Simulation summary

KSbS2 [C2/c, no. 15], T = 300 K | r2SCAN+rVV10 | lattice thermal conductivity: 1.7 W/(m K) | isotopically pure lattice thermal conductivity: 1.7 W/(m K) | lattice thermal conductivity in 100 nm grains: 1.4 W/(m K) | lattice thermal diffusivity: 1.3 mm²/s | isochoric heat capacity: 1.36 MJ/(m³ K) | heat capacity weighted anharmonic linewidth percent of frequency: 4.1 [measured: thermal conductivity 1.58 W/(m K) (300 K)]
SiSeS [Ima2, no. 46], T = 300 K | r2SCAN+rVV10 | lattice thermal conductivity: 4.6 W/(m K) | isotopically pure lattice thermal conductivity: 4.7 W/(m K) | lattice thermal conductivity in 100 nm grains: 3.5 W/(m K) | lattice thermal diffusivity: 3.5 mm²/s | isochoric heat capacity: 1.34 MJ/(m³ K) | heat capacity weighted anharmonic linewidth percent of frequency: 1.8
Sr3Al2WO9 [P-3m1, no. 164], T = 300 K | r²SCAN | lattice thermal conductivity: 8.4 W/(m K) | isotopically pure lattice thermal conductivity: 8.4 W/(m K) | lattice thermal conductivity in 100 nm grains: 6.2 W/(m K) | lattice thermal diffusivity: 3.0 mm²/s | isochoric heat capacity: 2.77 MJ/(m³ K) | heat capacity weighted anharmonic linewidth percent of frequency: 1.8
rhombohedral chromium(III) sulfide, T = 300 K | r²SCAN | lattice thermal conductivity (a): 17 W/(m K) | lattice thermal conductivity (b): 17 W/(m K) | lattice thermal conductivity (c): 13 W/(m K) [measured: Cr2S3 (phase not stated): thermal conductivity 2.43 W/(m K)]
Mg2GaSbO6 [R3, no. 146], T = 300 K | r²SCAN | lattice thermal conductivity: 12 W/(m K) | isotopically pure lattice thermal conductivity: 13 W/(m K) | lattice thermal conductivity in 100 nm grains: 6.8 W/(m K) | lattice thermal diffusivity: 4.3 mm²/s | isochoric heat capacity: 2.92 MJ/(m³ K) | heat capacity weighted anharmonic linewidth percent of frequency: 1.2
MgV2O4 [I41/a, no. 88], T = 300 K | r2SCAN+U | lattice thermal conductivity (a): 35 W/(m K) | lattice thermal conductivity (b): 35 W/(m K) | lattice thermal conductivity (c): 36 W/(m K)
ω-hafnium, T = 600 K | r²SCAN (remark: metallic, and in good metals electrons carry most of the heat; by r2SCAN, their part is 20 W/(m K) at 300 K; the lattice part leaves out scattering by electrons, so may be too high) | lattice thermal conductivity: 4.5 W/(m K) | isotopically pure lattice thermal conductivity: 4.5 W/(m K) | lattice thermal conductivity in 100 nm grains: 3.6 W/(m K) | lattice thermal diffusivity: 2.4 mm²/s | isochoric heat capacity: 1.87 MJ/(m³ K) | heat capacity weighted anharmonic linewidth percent of frequency: 2.9
CaZnP [C2/m, no. 12], T = 300 K | r²SCAN | lattice thermal conductivity (a): 6.3 W/(m K) | lattice thermal conductivity (b): 5.0 W/(m K) | lattice thermal conductivity (c): 4.2 W/(m K)